Simulation summary

r2SCAN predicts that orthorhombic HoCo2Ga3 (#63) has a bulk elastic modulus of 114 GPa. r2SCAN gives monoclinic wolframite scandium orthoniobate (for T = 600 K) a median free path of the heat carriers of 9.0 nm, a κ-weighted median phonon speed of 3.4 km/s and a median relaxation time of heat-carrying phonons of 2.3 ps. r2SCAN+rVV10 predicts that I4/mmm In(101) on P-3c1 Mg4Nb2O9(0001) has a shortest film–substrate distance of 2.38 Å and a dipole potential step across the interface of 0.89 eV. r2SCAN+rVV10 predicts that AuSn4 (010) (Ccce) on TiS3 (10-1) (P21/m) (remark: this method failed a lab check: work of separation) has an interface separation energy of 0.46 J/m2. r2SCAN gives CdSiP2 (I-42d) (at 2 GPa) a calculated energy gap of 1.56 eV. In the lab, CdSiP2 (I-42d) at ambient pressure shows a band gap of 2.2 eV. r2SCAN+rVV10 with HSE06 band edges predicts that CaSnF6 (01-12) (R-3)/AgAlO2 (11-20) (P63/mmc) has a valence band offset of CaSnF6 with respect to AgAlO2 of -4.22 eV and a conduction band offset of CaSnF6 with respect to AgAlO2 of 0.88 eV. r2SCAN predicts that triclinic hafnium pyroarsenate (HfAs2O7) (#2) has a volume per atom of 15.9 Å^3/atom. r2SCAN gives monoclinic Mg7Ga3 (#12) a partial DOS of Ga 4s states at EF per eV and Ga atom of 0.058 and a partial DOS of Ga 4p states at EF per eV and Ga atom of 0.59.